[r2SCAN+rVV10] NH4TcO4 in I41/a: bulk elastic modulus = 28 GPa
[r2SCAN+SOC] strontium zinc nitride (Sr₂ZnN₂) in I4/mmm (remark: The undoped crystal's own electrons and holes change the coefficient by 10 μV/K or more up to 10¹⁸ per cm³ at 900 K, and the second set's often at heavier doping and lower temperature too. Those values hang on the gap, and on giving electrons and holes the same relaxation time. r2SCAN usually makes a gap too narrow. HSE06 gives these bands a gap of 1.64 eV): Seebeck coefficient at zero doping and T = 600 K = -372 μV K⁻¹, Seebeck coefficient at zero doping and T = 900 K = -196 μV K⁻¹
[r2SCAN] scandium oxide (Sc₅O) in C2/c: theoretical band-gap energy = 0.00 eV
[r2SCAN+SOC] Bi₂Mg₆AsN in Fm3̄m (remark: The undoped crystal's own electrons and holes change the coefficient by 10 μV/K or more up to 10¹⁸ per cm³ at 600 K and up to 10¹⁹ at 900 K, and the second set's often at heavier doping and lower temperature too. Those values, of which some even have their sign reversed, hang on the gap, and on giving electrons and holes the same relaxation time. r2SCAN usually makes a gap too narrow. HSE06 gives these bands a gap of 0.39 eV): intrinsic σ/τ at 300 K = 0.0014 ×10¹⁸ per Ω m s, intrinsic σ/τ at 600 K = 0.085 ×10¹⁸ per Ω m s, intrinsic σ/τ at 900 K = 0.44 ×10¹⁸ per Ω m s
[Boltzmann equation in PET-OMAD, on a structure that the potential relaxed and DFT didn't] silver indium gallium telluride (Ag₂InGaTe₄) in I4̄, temperature: 300: mean phonon thermal conductivity κ_ph at 300 K from the Peierls-Boltzmann equation with a learned interatomic potential = 1.89 W m⁻¹ K⁻¹, lattice contribution to the thermal conductivity at 300 K, maximum over all directions (Boltzmann transport, machine-learnt potential) = 1.95 W m⁻¹ K⁻¹, lowest directional lattice thermal conductivity at 300 K from the Boltzmann transport equation with a machine-learning interatomic potential = 1.78 W m⁻¹ K⁻¹, ratio of κ_L along the most conductive direction to that along the least conductive at 300 K (Boltzmann transport, ML interatomic potential) = 1.09, mean lattice contribution to the thermal conductivity at 300 K with all elements monoisotopic (Boltzmann equation, machine-learnt potential) = 1.90 W m⁻¹ K⁻¹, mean relative phonon linewidth at 300 K (BTE, machine-learning potential) = 3.78 %
[r2SCAN+rVV10] SnBi in P63/mmc: sliding barrier ΔE_slide = 4.68 meV/Å^2, energy barrier for interlayer sliding at the more resistant gap if two exist = 4.68 meV/Å^2
[r2SCAN] AgBiS2 in R-3m: maximum polar-mode LO frequency ω_LO = 235 cm⁻¹
[r2SCAN] intermetallic Mg₂Pt₂In in Immm: elastic constant C44 = 17.5 GPa, elastic constant C55 = 32.8 GPa, elastic constant C66 = 46.6 GPa
[r2SCAN+rVV10] rubidium scandium plutonium selenide (Rb₂ScPuSe₄) in P2/m: magnetization M = 0.62 μ_B/atom
[LDA] ordered PbS₀.₈Se₀.₂ in R3̄m (remark: without LO-TO splitting): maximum zone-center phonon frequency (no LO-TO splitting) = 235 cm⁻¹
[r2SCAN+rVV10] lanthanum platinum antimonide (LaPtSb) in P3m1: density of states at the Fermi energy including spin-orbit interaction = 0.40 per eV per atom
[HSE06] ordered In₀.₈Ga₀.₂N in I4̄, biaxially strained by +2.4% in the (001) plane: theoretical band-gap energy = 0.70 eV [experimental value: In0.8Ga0.2N (alloy, P63mc): band gap 0.98 eV (film, 10 K, photoluminescence)]
[HSE06] ScLaO₂Se in Cmcm, uniaxial [100] strain of +3.6%, laterally clamped: average nearest-neighbor distance ⟨d_NN⟩ = 2.362 Å, shortest center-to-vertex distance in the La coordination polyhedron = 2.427 Å, longest center-to-vertex distance in the La coordination polyhedron = 2.427 Å
[r2SCAN+rVV10 with HSE06 band edges] film of Ba₃As₂O₈(011̄2) (R3̄m) on tantalum oxynitride (111) (P2₁/c): valence band discontinuity ΔE_v (positive if higher in Ba₃As₂O₈) = -1.51 eV, conduction band discontinuity ΔE_c (positive if higher in Ba₃As₂O₈) = 1.68 eV
[PBEsol] ordered Hf₀.₅Ti₀.₅Ag in P4mm: formation energy per atom = -0.10 eV per atom
[r2SCAN+rVV10] GaSiTe3 in P-31m, at 300 K: a-axis phonon thermal conductivity κ_ph = 1.5 W m⁻¹ K⁻¹, lattice thermal conductivity along the b axis = 1.5 W m⁻¹ K⁻¹, lattice thermal conductivity along [001] = 0.73 W m⁻¹ K⁻¹